Compound & Symmetry & System & Method & Remark & Result & measured \\
\hline
Mg2Ge(111) grown on cubic C(111) & - & - & r²SCAN+rVV10 & - & shortest distance across the interface 2.06 Å & - \\
Ba2ZrS4 & I4/mmm & on the r2SCAN+rVV10 structure & G0W0@HSE06 & - & computed band gap Eg 1.87 eV & - \\
HgBrI & Cmc21 & - & DD-RSH-CAM & - & computed direct band gap 4.217 eV; median photon energy hν for optical transitions 7.861 eV & HgBrI (alloy, Cmc21): band gap 2.7 eV (approximate absorption edge from UV-vis diffuse reflectance) \\
Co2MoZr2 & Immm & - & r²SCAN & - & E_f -0.09 eV/atom & - \\
LiF(100) with a Nb2AlC(10-10) overlayer & - & - & r²SCAN+rVV10 with HSE06 band edges & this method failed a lab check: a barrier's change between two metals on one substrate & n-type Schottky barrier 4.96 eV; p-type Schottky barrier 6.89 eV & - \\
Nb5Te4 & I4/m & +1% [001] uniaxial strain & GGA-PBEsol & - & volume per atom 21.2 A^3/atom & unstrained Nb5Te4 (I4/m): volume 21.63 Å³/atom (diffraction) \\
GaP(110) on Pb3O4(100) & - & - & r²SCAN+rVV10 with HSE06 band edges & - & valence band offset of GaP with respect to Pb3O4 0.48 eV; conduction band offset of GaP with respect to Pb3O4 0.95 eV & - \\
Ge2SiO6 & C2/c & Al on Si's site & r²SCAN with HSE06 band edges & further charges may be stable & emission FWHM at 300 K for electron capture in charge state 0 0.80 eV & - \\
Nb5PbSe8 & C2/m & - & r²SCAN & - & number of 6s electrons per lead atom in filled states 1.9; barycentre of the filled part of the Pb 6s band referenced to the Fermi energy -8.69 eV; number of 6p electrons per lead atom in filled states 1.7; number of 4d electrons per niobium atom in filled states 4.2; barycentre of the filled part of the Nb 4d band referenced to the Fermi energy -2.93 eV; number of 4p electrons per selenium atom in filled states 4.4 & - \\
In2Mg7 & P-31m & - & r²SCAN & - & computed band gap Eg 0.00 eV & - \\
Ni3Pd3Pt & R-3 & - & r²SCAN & - & volume per atom 13.3 A^3/atom & - \\
ZnLi2Si & P63/mmc & - & r²SCAN & - & principal EFG component Vzz at the Li site -0.01 ×10²¹ V/m²; principal EFG component Vzz at the Zn site 11.1 ×10²¹ V/m²; EFG asymmetry parameter η at the Zn site 0.00; absolute value of eQV_zz/h at the zinc nucleus 32.8 MHz; highest pure quadrupole resonance frequency of zinc 9.83 MHz; principal EFG component Vzz at the Si site 0.19 ×10²¹ V/m² & - \\
Ir5La2B2 & R-3m & - & r²SCAN & - & interband ε2 averaged over 800–2500 nm 45 & - \\
cubic antiperovskite BiSr3N & - & Te incorporated on the Bi sublattice & r²SCAN+rVV10 with HSE06 band edges & - & (+/0) defect level above the top of the valence band 0.92 eV; (+/0) defect level below the bottom of the conduction band 0.01 eV & - \\
Li2SiO3 & Cmc21 & holes & HSE06 + spin-orbit coupling & - & thermopower S with 1e+18 carriers/cm³ at 600 K 784 uV/K; thermopower S with 1e+19 carriers/cm³ at 600 K 585 uV/K; thermopower S with 1e+20 carriers/cm³ at 600 K 388 uV/K; thermopower S with 1e+21 carriers/cm³ at 600 K 200 uV/K & - \\
AuHf4GeC2 & P-6m2 & biaxial ε∥ = -1.5%, (0001) plane & rev-vdW-DF2 & - & D(E) averaged from about 0.2 eV below to about 0.2 eV above EF 0.459 states/eV per atom & - \\
V4W3Ta2 & P-3m1 & - & MACE-MPA-0 (machine-learned potential) & - & frequency of the lowest Γ-point optical mode (negative values denote imaginary frequencies) 96.82 cm^-1 & - \\
BaCuSe2O6 & C2/c & - & r²SCAN and HSE06 & - & high-frequency relative permittivity 3.15; ε_ion 4.33; refr. index 1.77; linear birefringence 0.209; reflectance R (hν < Eg) 0.078; electronic contribution to the polarizability 16.6 Å³ per formula unit & - \\
amorphous Si34Ge27Te39 & - & - & r²SCAN with HSE06's shift & a learned potential made the glass & n(1550 nm) 4.023 & - \\
Al5Yb3O12 garnet & - & - & r²SCAN & - & mean Yb Bader volume 11.7 Å^3; mean Al Bader volume 3.4 Å^3; mean O Bader volume 13.3 Å^3 & - \\
AlCuTlF6 & C2 & - & r²SCAN+U & - & ⟨q_Bader⟩(Tl) 0.93 e; ⟨q_Bader⟩(Cu) 1.45 e; ⟨q_Bader⟩(Al) 2.63 e; ⟨q_Bader⟩(F) -0.84 e & - \\
SnMoV2 & Ama2 & - & r²SCAN & - & volume per atom 15.5 A^3/atom & - \\
CoCu2Al8 & C2/m & - & r²SCAN & - & width of the hyperbolic frequency range 0.00 eV; interband ε2 averaged over 800–2500 nm 62 & - \\
V4W2Al3C3 & C2/c & - & r²SCAN & - & vanadium 3d density of states at the Fermi energy per eV per vanadium atom 0.88; tungsten 5d density of states at the Fermi energy per eV per tungsten atom 0.54; aluminum 3p density of states at the Fermi energy per eV per aluminum atom 0.082; carbon 2p density of states at the Fermi energy per eV per carbon atom 0.046 & - \\
BaTiO3 & C2/m & (001) surface, 12.1 Å film & GGA-PBEsol & - & surface IP 6.26 eV & - \\
rhombohedral NbLiO3 & R3c & biaxial ε∥ = +1%, (0001) plane & HSE06+BSE & - & EB of the lowest-lying direct exciton 0.709 eV; lowest optically allowed excitonic transition energy 4.529 eV; BSE refractive index at 589 nm 2.362 & unstrained NbLiO3 (R3c): refractive index 2.286 (single crystal, n0) \\
AuLa4O4I3 & Amm2 & - & r²SCAN+rVV10 & - & volume per atom 24.2 A^3/atom & - \\
a-Si-Sc-La-O-N (cation ratio Si:Sc:La = 73:20:7, N/(N+O) = 0.23) & - & - & r²SCAN & a learned potential made the glass & ΔE_form -2.619 eV/atom & - \\
SnPd2Sb & Amm2 & - & GGA-PBEsol & doubtful & D(E) averaged from about 0.4 eV below to about 0.4 eV above EF 0.358 states/eV per atom & - \\
Zr2Si & I4/mcm & (211) surface & r²SCAN & - & work function Φ 4.00 eV & - \\
TiN & - & - & r²SCAN & - & volume per atom 9.5 A^3/atom & volume 9.51 Å³/atom (diffraction) \\
C14H28Cu2O20 & P-1 & - & r²SCAN+rVV10 & - & convex hull distance ΔE_hull 99 meV/atom; cohesive energy per atom 4.52 eV/atom; density 2.04 g/cm3 & - \\